{"compound": "AlNTi", "space_group": "I-4m2, no. 119", "system": "Cr_{Ti}, sublattice concentration 1/10", "method": "r²SCAN", "length of lattice vector c [angstrom]": 8.075, "average nearest-neighbor distance at the 3-coordinate dopant site [angstrom]": 2.011, "relative variation of the volume per atom [%]": -0.644}
{"compound": "Mo7Co6", "space_group": "R-3m", "system": "+3% uniaxial strain along [1-100]", "method": "r²SCAN", "length of lattice vector c [angstrom]": 25.48, "mass density [g/cm³]": 10.04, "nearest-neighbor distance averaged over all atoms [angstrom]": 2.451, "shortest Co nearest-neighbour distance [angstrom]": 2.307, "first-shell Co bond distance (max.) [angstrom]": 2.945, "average strain perpendicular to the loading direction [%]": -0.898}
{"compound": "PbSeSn4Te4", "space_group": "I4mm, no. 107", "system": "+2% equibiaxial strain in (100)", "method": "r²SCAN", "length of lattice vector c [angstrom]": 32.70, "mass density [g/cm³]": 6.347, "nearest-neighbor distance averaged over all atoms [angstrom]": 2.970, "shortest Te nearest-neighbour distance [angstrom]": 2.982, "first-shell Te bond distance (max.) [angstrom]": 3.743, "relative change in the (100) interplanar spacing [%]": -1.269}
{"compound": "akimotoite (magnesium metasilicate)", "system": "-1.5% equibiaxial strain in (11-20)", "method": "HSE06", "length of lattice vector c [angstrom]": 13.35, "mass density [g/cm³]": 3.905, "nearest-neighbor distance averaged over all atoms [angstrom]": 1.795, "shortest Si nearest-neighbour distance [angstrom]": 1.748, "first-shell Si bond distance (max.) [angstrom]": 1.831, "relative change in the (11-20) interplanar spacing [%]": 0.816, "lab value": "unstrained MgSiO3 (R-3): a = 4.729, c = 13.561 Å (single crystal, single-crystal X-ray diffraction); unstrained MgSiO3 (ilmenite, R-3): density 3.81 g/cm³"}